Calculated properties

At the DD-RSH-CAM level, tetragonal calcium orthostannate [I4/mmm, tetragonal] shows a theoretical energy band gap of 5.9 eV. Experiment gives Ca2SnO4 (Pbam) a band gap of 5.05 eV.
At the hybrid DFT (HSE06) level, orthorhombic GeLi2MnSe4 [Pmn21, orthorhombic] shows a theoretical energy band gap of 2.6 eV.
At the hybrid DFT (HSE06) level, a random alloy of CaV0.25Mn0.75O3 [Pnma] shows a theoretical energy band gap of 1.3 eV.
At the hybrid DFT (HSE06) level, orthorhombic titanium orthosilicate [Pmc21, orthorhombic] shows a theoretical energy band gap of 3.8 eV.
According to hybrid DFT (HSE06), monoclinic potassium sodium neptunium selenide (K3NaNp2Se6) [C2/m, monoclinic] has a theoretical energy band gap of 2.3 eV.
At the hybrid DFT (HSE06) level, Sn3SiO8 [P-4m2] (at 2.5 GPa) shows a theoretical energy band gap of 3.0 eV.
According to hybrid DFT (HSE06), monoclinic gadolinium ruthenium oxide (Gd5Ru2O12) [C2/m, monoclinic] has a theoretical energy band gap of 2.1 eV.
According to hybrid DFT (HSE06), orthorhombic Sc2Se2Te [Immm, orthorhombic] (under 1 GPa pressure) has a theoretical energy band gap of 1.4 eV.
At the HISS level, tetragonal lanthanum copper germanide (LaCu2Ge2) [I4/mmm, tetragonal] shows a theoretical energy band gap of 0.0 eV.
At the hybrid DFT (HSE06) level, orthorhombic sodium copper selenide (NaCuSe) [Cmcm, orthorhombic] (under 4 GPa pressure) shows a theoretical energy band gap of 2.4 eV.
At the GW (G0W0@r²SCAN) level, LiZnP [F-43m] (start: r²SCAN) shows a theoretical energy band gap of 2.1 eV. In the lab, LiZnP (F-43m) shows a band gap of 2.12 eV (95 K).
At the DFT (r2SCAN) level, tetragonal La-Mg-Pd-Sn compound La2MgPd3Sn4 [P-4m2, tetragonal] shows a theoretical energy band gap of 0.0 eV.
At the hybrid DFT (HSE06) level, orthorhombic CoC4N2H4Cl2 [Cmmm, orthorhombic] shows a theoretical energy band gap of 3.0 eV.
According to DFT-LDA, rhombohedral Ca-Mg-Au compound CaMgAu2 (11-20) [R-3m, rhombohedral] (4.7 Å slab) has a theoretical energy band gap of 0.0 eV.
At the r²SCAN0 level, orthorhombic ytterbium(II) chloride [Pbca, orthorhombic] shows a theoretical energy band gap of 4.4 eV.
At the B3LYP level, trigonal Ga3NP2 [P3m1, trigonal] (remark: doubtful: the run may have ended in a false, metastable or unconverged electronic or spin state) shows a theoretical energy band gap of 0.0 eV.
According to hybrid DFT (HSE06), trigonal thallium gallium protactinium chloride (TlGaPaCl6) [P-31c, trigonal] has a theoretical energy band gap of 3.4 eV.
At the hybrid DFT (HSE06) level, monoclinic cesium cerium oxide (Cs4CeO4) [C2/m, monoclinic] shows a theoretical energy band gap of 3.5 eV.
At the hybrid DFT (HSE06) level, monoclinic CsInF4·2H2O [C2/c, monoclinic] shows a theoretical energy band gap of 7.2 eV.
According to PBEsol+DMFT, V2Fe [P-3m1] (at 5 GPa) has a theoretical energy band gap of 0.0 eV.
According to hybrid DFT (HSE06), CsSn2VBr8 [P-1] has a theoretical energy band gap of 1.9 eV.
According to r²SCAN+rVV10, monoclinic GeSSe [P21/c, monoclinic] has a theoretical energy band gap of 2.0 eV.
According to hybrid DFT (HSE06), rock-salt ThC [Fm-3m] has a theoretical energy band gap of 0.0 eV. Experimentally, it has a band gap of 0 eV (a metal, no gap).
At the hybrid DFT (HSE06) level, Cu3PSe4 [Pmn21] shows a theoretical energy band gap of 1.1 eV. As measured, it has an optical gap of 1.4 eV (at room temperature, by diffuse reflectance, on a powder).
At the hybrid DFT (HSE06) level, monoclinic yttrium gallium aluminum nitride (YGaAl2N4) [C2/m, monoclinic] (lattice parameters set to InGaAl2N4 values) shows a theoretical energy band gap of 3.0 eV.
According to DFT (r2SCAN), tetragonal V-Rh-Pt compound V5Rh4Pt [P4/mmm, tetragonal] has a theoretical energy band gap of 0.0 eV.
At the DFT-LDA level, rhombohedral Ba-Cu-Ag compound Ba2CuAg [R3m, rhombohedral] shows a theoretical energy band gap of 0.0 eV.
According to hybrid DFT (HSE06), monoclinic PbC10N2H8Br2 [C2/m, monoclinic] has a theoretical energy band gap of 3.0 eV.
At the hybrid DFT (HSE06) level, monoclinic copper technetium fluoride (CuTcF7) [C2/c, monoclinic] shows a theoretical energy band gap of 2.3 eV.
According to hybrid DFT (HSE06), rhombohedral LiN4Na3O12 [R32, rhombohedral] has a theoretical energy band gap of 5.0 eV.
At the hybrid DFT (HSE06) level, orthorhombic AlAsIn2N2 (100) [Imm2, orthorhombic] (7.3 Å slab) shows a theoretical energy band gap of 1.6 eV.
At the HSE06+D3(BJ) level, monoclinic gallium sulfide (Ga2S5) [C2/m, monoclinic] shows a theoretical energy band gap of 2.1 eV.